First-principles data

With r2SCAN meta-GGA, we obtain for VNi3Pt12 (P4/mmm) a volume of 14.4 Å³ per atom.
Calculations on Ag1 Co1 Cu1 Ti1 (Pmmm) with DFT (PBEsol) yield a volume of 13.3 Å³ per atom.
With r2SCAN meta-GGA, we obtain for CaBeF₄ (calcium fluoroberyllate) (I4₁/amd) a volume of 12.0 Å³ per atom.
With r2SCAN meta-GGA, we obtain for Ba1 La1 O4 Rh1 (I4mm) a volume of 14.6 Å³ per atom.
With r2SCAN+U+rVV10, we obtain for TiTaF7 (Cm) a volume of 14.0 Å³ per atom.
Calculations on Fe1 Zn1 (P4/mmm) with DFT (PBEsol) yield a volume of 12.1 Å³ per atom.
With r2SCAN+rVV10, we obtain for As1 Ba1 (Immm) a volume of 37.6 Å³ per atom.
Experimentally, Sb3 Ti5 (Pnma) has a volume of 19.00 Å³/atom (diffraction). With r2SCAN meta-GGA, we obtain for Sb3 Ti5 (P6₃/mcm) a volume of 19.0 Å³ per atom.
With r2SCAN meta-GGA, we obtain for C4 Nb1 Ta2 Ti1 (P2/m) a volume of 10.9 Å³ per atom.
With r2SCAN meta-GGA, we obtain for Ca1 Mn1 O2 (P4/mmm) (remark: not the ground state) a volume of 12.1 Å³ per atom.
Calculations on BeSnSb2 (P-4m2) with r2SCAN+rVV10 yield a volume of 28.0 Å³ per atom.
Calculations on Mg1 Ni2 Sr2 (Immm) with r2SCAN meta-GGA yield a volume of 24.1 Å³ per atom.
With rev-vdW-DF2, we obtain for O2 Sn1 Zn1 (P2₁/m) a volume of 15.4 Å³ per atom.
In the lab, LuPd3 (Pm-3m) shows a volume of 16.35 Å³/atom (diffraction). Calculations on AuCu3-type LuPd₃ with r2SCANh yield a volume of 16.6 Å³ per atom.
With r2SCAN meta-GGA, we obtain for Ba2MgAg3Al4 (P-4m2) a volume of 24.4 Å³ per atom.
Calculations on As1 Bi3 O7 (C222₁) with r2SCAN meta-GGA yield a volume of 13.9 Å³ per atom.
With HSE06 hybrid DFT, we obtain for GaAl4N5 (R3m) a volume of 10.6 Å³ per atom.
With PET-OMat-S (machine-learned potential), we obtain for Nb1 Pd2 Ta1 (P4/mmm) a volume of 16.4 Å³ per atom.
With r2SCAN+rVV10, we obtain for Hf2 Sb1 Sc1 (I4̄) a volume of 22.4 Å³ per atom.
Calculations on Ag1 Ga1 Se1 Te1 (Cc) with r2SCAN+rVV10 yield a volume of 27.2 Å³ per atom.
With DFT (PBEsol), we obtain for LiS (lithium disulfide) (P1̄) a volume of 17.2 Å³ per atom.
When Cu(OH)F (P21/c) is measured, the volume is 9.87 Å³/atom (diffraction). Calculations on Cu(OH)F (copper hydroxyfluoride) (P2₁/c) with r2SCAN+rVV10 yield a volume of 9.6 Å³ per atom.
Calculations on Ag3 Mg1 Sc5 (P6₃/mcm) with r2SCAN meta-GGA yield a volume of 21.2 Å³ per atom.
Calculations on Ca1 La1 Mg2 Sn2 (P3̄m1) with r2SCAN meta-GGA yield a volume of 27.0 Å³ per atom.